DFT results

Q: What does rev-vdW-DF2 give for La₂BiI₂ (space group R-3m, rhombohedral)?
A: The ρ is 6.22 g/cm³, the E_compound − E_competing phases is -8 meV per atom and the electronic DOS g(EF) is 0.42 per eV per atom.

Q: What does PBEsol give for VTaC₂ (space group P-6m2, hexagonal)?
A: The lowest Γ-point phonon frequency excluding acoustic modes (imaginary reported as negative) is 253.7 cm⁻¹.

Q: What does r2SCAN give for Ru₂AlGe (space group Fm-3m, cubic)?
A: The enthalpy of formation is -0.51 eV per atom.

Q: What does PBEsol give for AlB2P2As (space group I-4m2) (+0.5% uniaxial strain along [001])?
A: The avg. transverse strain εT is -0.128 %.

Q: What does vdW-DF-cx give for Sm(OH)₂Br (space group P2₁/m, monoclinic)?
A: The enthalpy of formation is -2.06 eV per atom.

Q: What does r2SCAN give for Gd₆WO₁₂ (space group R-3, rhombohedral)?
A: The largest atom-resolved magnetic moment is 6.83 Bohr magnetons, the magnetisation μ0M is 0.00 T and the lowest energy among non-FM spin configurations, referenced to FM is -5 meV per magnetic atom.

Experiment gives BN (F-43m) a volume of 5.91 Å³/atom (diffraction).
Q: What does revPBE+D3(BJ) give for boron nitride (BN) (space group P-6m2, hexagonal)?
A: The volume per atom is 5.7 Å^3/atom.

When GaS (3-layer polytype, R-3m) is measured, the band gap is 2.55 eV (film, room-temperature photoluminescence).
Task: estimate the r2SCAN+rVV10 result for gallium monosulfide (GaS) (space group R-3m, rhombohedral).
Answer: theoretical VBM–CBM gap 1.94 eV